First-principles data

formula & symmetry & case & method & remark & result & observed \\
\hline
Ti2SnO6 & #14 & - & r2SCAN meta-GGA & - & net magnetic moment 0.00 μB/atom & - \\
sodium tetrafluoroaurate(III) & #140 & - & r2SCAN meta-GGA & without LO-TO splitting & highest zone-center phonon frequency 580 cm-1 & - \\
LuCuSeS & #156 & - & r2SCAN meta-GGA & - & density 6.92 g/cm³; energy above competing phases 8 meV/atom; cohesive energy 4.88 eV/atom & - \\
BaRh2 & #227 & - & DFT (PBEsol) & doubtful & mean distance to the nearest neighbour 2.902 Å & - \\
Cd2P3I & C2/c & - & HSE06 hybrid DFT & - & calculated band gap 1.79 eV & band gap = 1.74 eV (powder) \\
indium zinc sulfide & #15 & - & DFT (PBE) & - & density 3.78 g/cm³; energy above competing phases 46 meV/atom; cohesive energy 3.16 eV/atom & ZnIn2S4 ((III)a layered polytype, R3m): density = 4.38 g/cm³ \\
ScAuGe & #186 & - & r2SCAN meta-GGA & doubtful & density of states within about 0.2 eV of the Fermi level 0.136 states/eV per atom & - \\
rock-salt zirconium monocarbide & #225 & - & DFT (PBEsol) & - & lattice constant a 4.671 Å; density 6.728 g/cm³; mean distance to the nearest neighbour 2.336 Å; mean distance from C to its 6 nearest neighbours 2.336 Å & a = 4.689 Å (NaCl type), density = 6.7 g/cm³ (theoretical density) \\
Cs2Li2MgCrTe4 & #12 & - & r2SCAN meta-GGA & - & volume 33.8 Å³/atom & - \\
tetragonal silicon(IV) sulfide & #122 & - & r2SCAN meta-GGA & - & density 2.28 g/cm³; cohesive energy 4.26 eV/atom & SiS2 (Ibam): density = 2020 kg/m³ (298 K), cohesive energy = 4.21 eV per atom (heats of formation) \\
lithium ditungstate & #12 & - & DFT (PBE) & - & net magnetic moment 0.00 μB/atom & - \\
IrCuAl2 & #123 & - & PET-OMAD-S (machine-learned potential) & - & bulk modulus 169 GPa & - \\
LaYbO2 & #166 & - & DFT (PBE) & - & density 9.23 g/cm³; energy above competing phases 27 meV/atom; cohesive energy 5.86 eV/atom; states at Fermi level 0.53 per eV per atom & - \\
delafossite copper(I) aluminate & #166 & at 12 GPa & DFT (PBEsol) & - & volume 9.3 Å³/atom & CuAlO2 (R-3m) at ambient pressure: volume = 10.04 Å³/atom (diffraction) \\
Li2Mg3Si2 & R3m & - & r2SCAN meta-GGA & - & formation energy -0.24 eV/atom & - \\
NaCl-type strontia & - & - & HSE06 hybrid DFT & - & calculated band gap 4.79 eV & band gap = 5.7 eV \\
Tl3Mg & P63/mmc & - & DFT (PBE) & doubtful & density of states within about 0.2 eV of the Fermi level 0.480 states/eV per atom & - \\
LiAuSn & Pnma & - & r2SCAN meta-GGA & - & formation energy -0.34 eV/atom & - \\
brookite (titania) & - & temperature: 300 & Boltzmann equation in r2SCAN & - & mean lattice thermal conductivity in r2SCAN at 300 K 5.6 W/(m K); lattice thermal conductivity in its worst direction at 300 K by the Boltzmann equation in r2SCAN 5.41 W/(m K); ratio of the best direction's lattice thermal conductivity to the worst's at 300 K by the Boltzmann equation in r2SCAN 1.09; mean width of the phonons, as a share of their frequency, at 300 K by the Boltzmann equation in r2SCAN 3.6 %; share of the lattice thermal conductivity that is tunnelling between modes at 300 K by the Boltzmann equation in r2SCAN 17 % & TiO2 (rutile, P42/mnm): thermal conductivity = 6.69 W/(m K) \\
GaAlO3 & #148 & - & DD-r2SCANH with spin-orbit coupling & - & excess of the least direct gap over the band gap by DD-r2SCANH 0.12 eV & - \\
HoNiSi3 & #65 & - & r2SCAN meta-GGA & - & phonon-limited resistivity at 300 K 26.8 μΩ cm & - \\
ZnCo3Fe8O16 & #115 & - & r2SCAN+U & - & net magnetic moment 1.11 μB/atom & - \\
AuAl8 & #65 & - & r2SCAN meta-GGA & - & density 4.52 g/cm³; energy above competing phases 71 meV/atom; cohesive energy 3.66 eV/atom; states at Fermi level 0.32 per eV per atom & - \\
zircon-type lutetium vanadate & - & - & DFT-LDA & - & volume 12.2 Å³/atom & volume = 12.80 Å³/atom (298 K, diffraction) \\